DFT results

compound & space group & expt. & theory & average volume per atom [Å^3/atom] \\
\hline
trigonal Rb$_{2}$TiF$_{6}$ & P$\bar{3}$m1 & - & r²SCAN+rVV10 & 15.5 \\
B3 MgS & - & MgS (Fm-3m): volume 17.61 Å³/atom (diffraction) & r²SCANh & 22.6 \\
monoclinic PbY$_{2}$Br$_{4}$Cl$_{4}$ & C2/m & - & rev-vdW-DF2 & 32.5 \\
trigonal PbAsTe & P$\bar{3}$m1 & - & vdW-DF3-opt2 & 30.2 \\